Computed values

InP(110) with a Mg$_{3}$P$_{2}$(110) overlayer was studied in r²SCAN+rVV10, where its work of separation equals 1.65 J/m^2, its shortest interatomic distance across the interface equals 2.48 Å and its interfacial dipole shift equals -0.601 eV. SnAlAgSe$_{4}$ (I$\bar{4}$) was studied in the Wannier-Mott model (on r²SCAN's masses and permittivity) (remark: by the Wannier-Mott model), where its calculated exciton binding energy included in the optical gap equals 0.04 eV. Zn$_{3}$AgNi$_{2}$ (P4/mmm) was studied in r2SCAN (remark: metallic, and in good metals electrons carry most of the heat), where its Pugh ratio (K/G) equals 2.90, its longitudinal acoustic velocity equals 4.73 km s⁻¹, its speed of sound (transverse waves) equals 2.30 km s⁻¹, its mean acoustic wave velocity equals 2.58 km s⁻¹, its Θ$_{D}$ equals 328 K and its amorphous limit of the lattice thermal conductivity equals 0.94 W/m·K. Zr3Ti3NiAs2 (P-62m) was studied in r2SCAN, where its formation enthalpy equals -0.85 eV per atom. ordered Sn$_{0.75}$Ge$_{0.25}$O (R3) was studied in r²SCAN+rVV10, where its shear elastic modulus equals 24 GPa and its tensile modulus equals 59 GPa. BaHfAs$_{2}$O$_{8}$ (P$\bar{3}$) was studied in r2SCAN, where its shear elastic modulus equals 29.0 GPa, its tensile modulus equals 68.4 GPa, its transverse contraction ratio equals 0.18, its ρ equals 5.30 g cm⁻³, its bulk modulus of elasticity equals 34.6 GPa and its elastic anisotropy (universal index) equals 0.93. Within AM05, Al$_{3}$Ni$_{3}$PtCo (Amm2) (remark: doubtful: it includes the strain energy of another functional's geometry) is found to have a formation enthalpy of -0.53 eV per atom. Sn$_{4}$Cu$_{3}$CaO$_{12}$ (Im$\bar{3}$) was studied in HSE06, where its high-frequency dielectric constant equals 4.24, its optical index n equals 2.06, its Δn equals 0.000, its below-bandgap Fresnel reflectance equals 0.120 and its electronic polarizability α$_{e}$ equals 27.9 Å³ per formula unit. Within r2SCAN, La$_{5}$O$_{10}$Te$_{2}$I$_{3}$ (C2/m) is found to have a number of 5p electrons per tellurium atom in filled states of 2.0, a mean energy of the filled tellurium 5p states measured from the valence band edge of -4.88 eV, a number of 5p electrons per iodine atom in filled states of 5.4, a mean energy of the filled iodine 5p states measured from the valence band edge of -1.15 eV, a number of 2p electrons per oxygen atom in filled states of 4.8 and a mean energy of the filled oxygen 2p states measured from the valence band edge of -2.66 eV. spinel Cr$_{2}$MnS$_{4}$ (Fd$\bar{3}$m) was studied in B3LYP, where its calculated minimum direct band gap equals 2.86 eV. SnZn$_{2}$Rh$_{4}$Fe (P4/mmm) was studied in r²SCAN with spin–orbit coupling, where its magnetocrystalline anisotropy K equals -0.34 MJ/m³, its E$_{MAE}$ equals -0.24 meV per magnetic atom and its net spin magnetization equals 0.47 T. Within r²SCAN+rVV10, IrNb$_{3}$ (Pm$\bar{3}$n) is found to have an a of 5.136 Å. Experiment gives it a = 5.135 Å (A15). Within r2SCAN, PtRhNiCr (Pmmm) (remark: metallic, and in good metals electrons carry most of the heat) is found to have a Pugh ratio (K/G) of 1.82, a longitudinal acoustic velocity of 5.36 km s⁻¹, a speed of sound (transverse waves) of 3.02 km s⁻¹, a mean acoustic wave velocity of 3.36 km s⁻¹, a Θ$_{D}$ of 422 K and an amorphous limit of the lattice thermal conductivity of 1.1 W/m·K. Pt$_{2}$GeO$_{6}$ (C2/m) was studied in mBEEF (remark: doubtful: it includes the strain energy of another functional's geometry), where its formation enthalpy equals -0.99 eV per atom. ZnSr$_{2}$TeS$_{5}$ (Cmc2$_{1}$) was studied in r2SCAN, where its refractive index for light polarized along the a axis equals 3.181, its refractive index n$_{b}$ (E ∥ b) equals 2.616 and its refractive index for light polarized along the c axis equals 2.638. WS$_{2}$F$_{2}$ (Cmcm) was studied in HSE06, where its calculated lowest direct band-gap energy E$_{dir}$ equals 2.184 eV. Within r2SCAN, Ga$_{2}$La$_{3}$ (C2/c) is found to have a formation enthalpy of -0.58 eV per atom. PbLi$_{2}$Se$_{3}$ (Imm2) was studied in PBEsol, where its volume equals 25.8 A^3/atom. SbI$_{3}$ (C2/m) (using the RuI$_{3}$ cell parameters) was studied in HSE06, where its calculated lowest direct band-gap energy E$_{dir}$ equals 1.895 eV. Experiment gives unstrained SbI3 (R-3) a band gap of 2.3 eV. Within r²SCAN+U, SnVO$_{5}$P (P$\bar{1}$) (T = 300 K) is found to have a phononic part of the thermal conductivity of 2.5 W/m·K, an isotopically pure κ$_{ph}$ of 2.5 W/m·K, a lattice thermal conductivity of a polycrystal with 100 nm grains of 2.0 W/m·K, a phonon thermal diffusivity D$_{ph}$ of 1.1 mm²/s, a volumetric heat capacity at constant volume of 2.30 MJ/(m³ K) and a heat-capacity-weighted anharmonic linewidth-to-frequency ratio in percent of 2.8. Within r2SCAN, BaNa$_{2}$SiTe$_{4}$ (I$\bar{4}$2m) (using the Na$_{2}$BaSiSe$_{4}$ cell parameters) (remark: doubtful) is found to have a mean clamped-ion dielectric constant of 6.457 and an orientationally averaged refractive index in the long-wavelength limit of 2.541. Au$_{4}$CaSb (F$\bar{4}$3m) was studied in r2SCAN, where its CIE L* equals 78, its redness (a*) equals 2, its b* (CIELAB color) equals -3 and its chroma C* equals 3. Hole transport in Bi$_{2}$Pd$_{2}$HfMg (I$\bar{4}$2d) was studied in r²SCAN with spin–orbit coupling (remark: The undoped crystal's own electrons and holes change the coefficient by 10 μV/K or more up to 10¹⁹ per cm³ at 300 K, up to 10²⁰ at 600 K and up to 10²⁰ at 900 K, and the second set's often at heavier doping and lower temperature too. Those values hang on the overlap, and on giving electrons and holes the same relaxation time. HSE06 gives these bands no gap), where its highest power factor normalised by the relaxation time at 300 K equals 4.6 ×10¹⁰ W/(m K² s), its highest power factor normalised by the relaxation time at 600 K equals 16 ×10¹⁰ W/(m K² s) and its highest power factor normalised by the relaxation time at 900 K equals 34 ×10¹⁰ W/(m K² s). A 2D form of SbGaTe$_{3}$ (P2$_{1}$/m) (1 ML) was studied in HSE06+D3, where its cleavage energy E$_{cl}$ equals 0.19 J/m^2. Within r2SCAN, Ga$_{4}$ZnBa$_{2}$Si$_{3}$ (P$\bar{4}$m2) is found to have an interband imaginary permittivity ε″ at 0.5 eV of 43, an interband imaginary permittivity ε″ at 0.75 eV of 26, an interband imaginary permittivity ε″ at 1 eV of 30, an interband imaginary permittivity ε″ at 1.25 eV of 25, an interband imaginary permittivity ε″ at 1.5 eV of 28 and an interband imaginary permittivity ε″ at 2 eV of 26. β-Al0.5In0.5GaO3/β-Al0.5Ga1.5O3 on β-Ga2O3(010) was studied in a dielectric-dependent hybrid with spin–orbit coupling, where its band offset CBM(β-Al$_{0.5}$Ga$_{1.5}$O$_{3}$) − CBM(β-Al$_{0.5}$In$_{0.5}$GaO$_{3}$) equals 0.591 eV, its calculated band gap of β-Al$_{0.5}$In$_{0.5}$GaO$_{3}$ equals 4.691 eV and its calculated band gap of β-Al$_{0.5}$Ga$_{1.5}$O$_{3}$ equals 5.440 eV. antifluorite Rb$_{2}$Se (Fm$\bar{3}$m) was studied in r2SCAN, where its formation enthalpy equals -1.26 eV per atom. Free carriers (electrons) in ZrBaO$_{3}$ (R$\bar{3}$c) was studied in HSE06 with spin–orbit coupling, where its Seebeck coefficient at 600 K and a carrier concentration of 1e+18 cm⁻³ equals -628 μV K⁻¹, its Seebeck coefficient at 600 K and a carrier concentration of 1e+19 cm⁻³ equals -430 μV K⁻¹, its Seebeck coefficient at 600 K and a carrier concentration of 1e+20 cm⁻³ equals -241 μV K⁻¹ and its Seebeck coefficient at 600 K and a carrier concentration of 1e+21 cm⁻³ equals -92 μV K⁻¹. Within r2SCAN, RhMnTiSi (F$\bar{4}$3m) is found to have a shortest Mn–Si bond length of 2.54 Å, a shortest Rh–Si bond length of 2.54 Å and a shortest Ti–Mn bond length of 2.54 Å. AlYBa$_{2}$O$_{5}$ (P2$_{1}$/c) (T = 300 K) was studied in r2SCAN, where its phonon frequency below which 50% of the heat is carried equals 43 cm^-1 and its phonon frequency below which 90% of the heat is carried equals 263 cm^-1. Pd$_{2}$GeO$_{6}$ (C2/m) (T = 300 K) was studied in r²SCAN+rVV10, where its median free path of the heat carriers equals 100 nm, its median group speed of heat-conducting phonon modes equals 4.5 km s⁻¹ and its median lifetime of the phonons responsible for heat conduction equals 20 ps. Within r2SCAN, α-V$_{2}$Zn$_{2}$O$_{7}$ (at a pressure of 3 GPa) is found to have a volume of 12.5 A^3/atom. In the lab, V2Zn2O7 (C2/m) at ambient pressure shows a volume of 12.71 Å³/atom (diffraction).